## triclinic Li<sub>3</sub>SrAlO<sub>4</sub> (P1)
an estimate of Ce³⁺'s light (PBEsol ΔSCF and a learned potential's force constants, scaled to measurement) results
estimated energy of Ce³⁺'s 5d-4f emission: 2.71 eV